Crystal, Space group, lab value, Method, Vickers hardness (empirical model) [GPa], Polycrystalline longitudinal sound velocity [km/s], Polycrystalline transverse sound velocity [km/s], ΘD (elastic) [K]
zinc-blende indium(III) antimonide, F-43m, "Knoop hardness 2.2 GPa, longitudinal speed of sound 3.4 km/s, transverse speed of sound 1.91 km/s (293 K), Debye temperature 200 K (zincblende, 0 K)", PET-OMat-S (machine-learned potential), 2.474, 3.320, 1.745, 175.1